First-principles data

hexagonal CaMgNi3B (P6/mmm)
functional: r2SCAN meta-GGA
width of the energy range where the principal components of Re ε differ in sign: 0.00 eV
average imaginary part of the interband relative permittivity (800–2500 nm): 33

TaPd5As (P4/mmm)
functional: r2SCAN meta-GGA
ρ × λ (worst axis): 21.4 ×10⁻¹⁶ Ω m²

orthorhombic CePtH5 (Imm2)
functional: r2SCAN meta-GGA
number of electrons in occupied 5d states per Ce atom: 1.8
occupied Ce 5d band centre relative to the VBM: -4.17 eV
number of electrons in occupied 4f states per Ce atom: 1.2
occupied Ce 4f band centre relative to the VBM: -0.62 eV
number of electrons in occupied 5d states per Pt atom: 8.8
occupied Pt 5d band centre relative to the VBM: -4.97 eV

Cu2Ga2TaSe5 (R-3m)
functional: r²SCAN+rVV10
magnetization M: 0.0 μB/atom

trigonal CsBiHgBr6 (P312)
functional: r²SCAN+rVV10 shifted to the HSE06 gap
refractive index at 589 nm (E ⊥ c): 2.03
refractive index n in the crystallographic c direction at λ = 589 nm: 2.01

tetragonal YAgGa3 (I-4m2)
functional: r2SCAN meta-GGA
imaginary part of the interband dielectric function at 3 eV: 21
imaginary part of the interband dielectric function at 5 eV: 7.5

orthorhombic europium thioaluminate (EuAl2S4) (Cccm)
functional: r2SCAN meta-GGA
single-crystal elastic constant C44: 18.9 GPa
single-crystal elastic constant C55: 25.1 GPa
single-crystal elastic constant C66: 29.2 GPa

Ca3AuAl3Sn2 (P-62m)
functional: r2SCAN meta-GGA
Bader volume averaged over Ca sites: 14.1 Å3
Bader volume averaged over Au sites: 36.9 Å3
Bader volume averaged over Al sites: 16.4 Å3
Bader volume averaged over Sn sites: 39.4 Å3

tetragonal Pt4BP (P4/mmm)
functional: DFT (PBEsol)
remark: without LO-TO splitting
highest-frequency Γ mode without LO–TO splitting: 422 cm^-1

Fr2Pu2O7 (C2/m)
functional: r2SCAN meta-GGA
hole effective mass along the a axis: 1.3 mₑ
mh* along b: 2.4 mₑ

monoclinic ordered In0.5Ga1.5O3 (Cm), free holes
functional: HSE06 + SOC
maximum S²σ/τ at 300 K: 22 ×10¹⁰ W/(m K² s)
maximum S²σ/τ at 600 K: 35 ×10¹⁰ W/(m K² s)
maximum S²σ/τ at 900 K: 45 ×10¹⁰ W/(m K² s)

tetragonal LiBa2Pd4Bi3 (P-4m2)
functional: r²SCAN+rVV10
reflectance at a wavelength of 450 nm: 39 %
reflectance at a wavelength of 550 nm: 43 %
reflectance at a wavelength of 633 nm: 49 %
reflectance at a wavelength of 650 nm: 49 %

Cu3Ni2RhO6 (C2/m)
functional: r²SCAN+U
average volume per atom: 11 Å^3/atom

hexagonal ThCuSi (P-6m2)
functional: r2SCAN meta-GGA
ρ × λ (worst axis): 15.8 ×10⁻¹⁶ Ω m²
spin polarization P of the electric current: 8 %

cubic TiVZn6 (Fm-3m)
functional: r2SCAN meta-GGA
magnetization M: 0.0 μB/atom

tetragonal TaMnIr6 (P4/mmm), spins 120° spiral
functional: DFT (PBEsol)
remark: doubtful
energy difference ΔE with respect to the FM-initialised solution: 62.04 meV per Mn atom

cubic Mn2FeGe (F-43m)
functional: MACE-MPA-0 (machine-learned potential)
average volume per atom: 12 Å^3/atom

monoclinic In2CrF5 (C2/m)
functional: r²SCAN+U+rVV10
me*: 1.40 mₑ

monoclinic CuF2 (P21/c)
functional: AM05
average volume per atom: 12 Å^3/atom
measured: volume 11.45 Å³/atom (diffraction)

tetragonal Ba4Ga4SnSe12 (P-42_1c)
functional: r²SCAN+rVV10
average volume per atom: 29 Å^3/atom
measured: volume 28.69 Å³/atom (153 K, diffraction)

orthorhombic BaSrPd (Imma)
functional: r2SCAN meta-GGA
electric field gradient (EFG) Vzz at barium nuclei: -6.08 ×10²¹ V/m²
ηQ(Ba): 0.56
modulus of the barium nuclear quadrupole coupling e²Qq/h: 34.7 MHz
highest NQR transition frequency for Ba: 18.2 MHz
electric field gradient (EFG) Vzz at strontium nuclei: 5.83 ×10²¹ V/m²
ηQ(Sr): 0.83

triclinic Tl2EuP2S7 (P-1)
functional: r²SCAN+rVV10
calculated energy band gap: 0.0 eV

hexagonal VSn2 (P6_422), (0001) surface plane, 12.1 Å film
functional: DFT (PBEsol)
remark: doubtful
density of states N(E) averaged over approximately EF ± 0.2 eV: 0.885 states/eV per atom
spin polarization near EF: 10.36 %
largest atomic spin magnetic moment: 2.245 Bohr magnetons

tetragonal Rh4Cu3 (I4/mmm)
functional: r2SCAN meta-GGA
logarithmic derivative of the magnetic moment with respect to volume: 10.3
bulk modulus of elasticity: 213 GPa

cubic Sc3PbB (Pm-3m)
functional: r2SCAN meta-GGA
reflectance at a wavelength of 450 nm: 50 %
reflectance at a wavelength of 550 nm: 47 %
reflectance at a wavelength of 633 nm: 48 %
reflectance at a wavelength of 650 nm: 48 %

Hg3Te2Se (Imm2)
functional: r²SCAN+rVV10
D(EF) with spin-orbit interaction: 0.001 per eV per atom

Ti5TaSb2 (P-4m2), +1% uniaxial strain along [001]
functional: AM05
calculated energy band gap: 0.0 eV

trigonal NbTi3CN3 (P3m1)
functional: PBEsol+DMFT
calculated energy band gap: 0.0 eV

MgPdCuSi (F-43m)
functional: r2SCAN meta-GGA
Re εr at 633 nm wavelength: 7.7
imaginary relative permittivity (2nk) at 633 nm: 7.3

Si3N4 glass, gold interstitial, mean over sites, Fermi level at the valence band's top, against fcc Au
functional: r2SCAN meta-GGA
remark: the same calculation in HSE06 failed its lab check in oxides; a learned potential made the glass
defect formation energy (q = +2): 1.59 eV
defect formation energy (q = +1): 1.12 eV
defect formation energy (q = 0): 2.96 eV
defect formation energy (q = -1): 4.34 eV

monoclinic Rb6InP3S14 (C2/c), fluorine on the sulfur site, site 8f at 0.07 0.05 0.35, in the growth that favours it most
functional: r²SCAN+rVV10 with HSE06 band edges
E_form at the VBM (q = +1): -0.58 eV
E_form at the VBM (q = 0): 1.57 eV
E_form at the VBM (q = -1): 3.35 eV

HfSe3 on SnS2
functional: r²SCAN+rVV10
binding energy between the layers: 14.48 meV/Å²
interface spacing: 3.461 Å
interfacial dipole: -0.08 eV